crystal & space group & system & theory & volume [Å³/atom] & measured \\
\hline
tetragonal Al3IrNiPt & P4mm & - & DFT (PBEsol) & 13.1 & - \\
rocksalt CNb & - & at a pressure of 2.5 GPa & DFT (PBE) & 11.3 & CNb (Fm-3m) at ambient pressure: volume 11.16 Å³/atom (diffraction) \\
orthorhombic ClInSeSn & Pmn2_1 & - & optB86b-vdW & 27.6 & - \\
Ti2AlC MAX phase & P63/mmc & -1.5% biaxial strain in the (0001) plane & DFT (PBEsol) & 13.3 & - \\
rhombohedral C2NbSi & R3m & - & r2SCAN meta-GGA & 12.3 & - \\
tetragonal Au4Cd2Sr & I4/mmm & - & r2SCAN meta-GGA & 21.1 & - \\
cubic ordered Nb0.5Ta0.5Ru & Fm-3m & - & DFT-LDA & 15.1 & - \\
tetragonal LiO2Ti & I4_1/amd & - & r2SCAN meta-GGA & 8.6 & - \\
trigonal Li2S2Sr & P-3m1 & - & r2SCAN+rVV10 & 20.2 & - \\
NaGaI3Br & P21/c & - & r2SCAN+rVV10 & 37.1 & - \\
monoclinic NaO3V & Pc & - & r2SCAN meta-GGA & 11.3 & NaO3V (Cc): volume 13.74 Å³/atom (diffraction) \\
LiMg2Si & Fm-3m & - & HSE06 hybrid DFT & 17.9 & - \\
tetragonal Ta2Zn & I4/mmm & spin-paired calculation & r2SCAN meta-GGA & 16.6 & - \\
MnNiGeSb & P3m1 & - & r2SCAN+rVV10 & 17.2 & - \\
NaZnN & P4/nmm & - & r2SCAN meta-GGA & 12.5 & - \\
tetragonal Ni5Sb5V4 & I-4 & - & r2SCAN+rVV10 & 17.5 & - \\